DFT results

With r²SCAN, we obtain for Cu<sub>6</sub>ZnSn (space group #187) a formation energy of 0.00 eV/atom. With r²SCAN, we obtain for Ca<sub>2</sub>AgBiS<sub>4</sub> (space group #13) a formation energy of -1.39 eV/atom. Calculations on NaYSe<sub>2</sub> (space group #12) with HSE yield a calculated least direct gap of 1.90 eV. Calculations on CsZnSb (space group #194) with r²SCAN+rVV10 with independent particles and r²SCAN+rVV10's gap yield an electronic permittivity by independent particles of 9.73 and a spread of the onset of absorption between polarisations of 0.96 eV. Calculations on CsCd<sub>2</sub> (space group #59) with LDA yield a net magnetic moment of 0.00 μB/atom. With GGA-PBEsol, we obtain for ZrTaB<sub>2</sub> (space group #123) a volume of 12.9 Å³/atom. Calculations on Ta<sub>3</sub>Ni<sub>2</sub>SiB (space group #227) (treated as non-magnetic) with r²SCAN yield a density of 12.55 g/cm³, a cohesive energy of 6.83 eV/atom and a states at Fermi level of 0.506 per eV per atom. Calculations on Ti2InN (space group P63/mmc) with MACE-MPA-0 (machine-learned potential) yield a formation energy of -1.12 eV/atom. Calculations on Cd<sub>3</sub>MnTe<sub>4</sub> (space group #31) with r²SCAN+rVV10 yield a calculated band gap of 1.55 eV. Calculations on fcc LaH<sub>3</sub> with GGA-PBEsol yield a lowest optical phonon at the zone centre (negative if imaginary) of 352.8 cm⁻¹. With evGW0, we obtain for Na2LiAlP2 (space group P-4m2) a calculated band gap of 2.51 eV. With MACE-MPA-0 (machine-learned potential), we obtain for TiHfCN (space group #123) a volume of 11.0 Å³/atom. With r²SCAN, we obtain for KBaCu<sub>2</sub>P<sub>2</sub> (space group #164) a net magnetic moment of 0.00 μB/atom. Calculations on U<sub>4</sub>NbN<sub>5</sub> (space group #87) with r²SCAN yield a largest atomic moment of 1.31 μB, a magnetisation of 0.54 T, a size of the spin polarisation at Fermi level of 51 % and a lead of parallel spins over the best other order of 24 meV per magnetic atom. In experiments on AgPS3 (C2/m), the volume is 21.13 Å³/atom (diffraction). With r²SCAN, we obtain for AgPS3 (space group C2/m) a volume of 22.3 Å³/atom. With r²SCAN, we obtain for Cs<sub>2</sub>AgBiF<sub>6</sub> (space group #225) a density of 5.64 g/cm³ and a cohesive energy of 3.66 eV/atom. As measured, CuCrS2 (R3m) has a band gap of 0.83 eV (nanostructure, UV-vis-NIR absorption). With HSE, we obtain for CuCrS<sub>2</sub> (space group #160) a calculated band gap of 1.53 eV. Calculations on ZnGa2GeN4 (space group Pmn21) with GGA-PBE yield a net magnetic moment of 0.00 μB/atom. In experiments on BaAg2S2 (P-3m1), the volume is 23.97 Å³/atom (diffraction). Calculations on BaAg2S2 (space group P-3m1) with optB86b-vdW yield a volume of 23.6 Å³/atom. With SevenNet-0 (machine-learned potential), we obtain for ceria (CeO<sub>2</sub>) (+2% [111] uniaxial strain, lateral dimensions fixed) an energy relative to the unstrained cell of 3.696 meV/atom and a uniaxial stress, positive in tension of 4.255 GPa. With GGA-PBEsol, we obtain for MgZn<sub>2</sub>O<sub>3</sub> (space group #119) a static dielectric constant of 8.3. Calculations on Na<sub>2</sub>HgO<sub>2</sub> (space group #139) (-1.5% isotropic strain within the (001) plane) with r²SCAN yield a mean electron effective mass of 0.63 m_e. With AM05, we obtain for CoRh2CuAl8 (space group Cmmm) a calculated band gap of 0.00 eV. Calculations on Ni3Hf2S2 (space group R-3m) with r²SCAN yield a lowest optical phonon at the zone centre (negative if imaginary) of -58.08 cm⁻¹. Calculations on neutral Ar in an interstitial position (Ar<sub>i</sub>) in Zn<sub>4</sub>Se<sub>2</sub>TeS (space group #121) (periodic cell with 32 atoms) with r²SCAN yield a largest shift of a host atom of 1.235 Å. Experimentally, Li2Se (Fm-3m) has a volume of 18.05 Å³/atom (diffraction). Calculations on antifluorite Li<sub>2</sub>Se (space group #225) with CHGNet 0.3.0 (machine-learned potential) yield a volume of 18.0 Å³/atom. Calculations on TiSiSe<sub>4</sub> (space group #63) with r²SCAN+rVV10 yield a calculated band gap of 0.00 eV. Calculations on AgZr<sub>2</sub>Se<sub>4</sub> (space group #10) with r²SCAN+rVV10 yield a volume of 23.6 Å³/atom. With GGA-PBEsol, we obtain for La<sub>2</sub>Cd<sub>3</sub>Sn (space group #156) a volume of 26.8 Å³/atom. With HSE, we obtain for ThNF (space group #186) a formation energy of -2.94 eV/atom. Calculations on ZrMo2O8 (space group C2/c) (+2% uniaxial strain along [100]) with GGA-PBE yield an energy relative to the unstrained cell of 1.354 meV/atom and a uniaxial stress, positive in tension of 1.631 GPa. Calculations on TlBa<sub>2</sub>TaO<sub>6</sub> (space group #12) with r²SCAN yield a density of 8.40 g/cm³ and a cohesive energy of 5.79 eV/atom.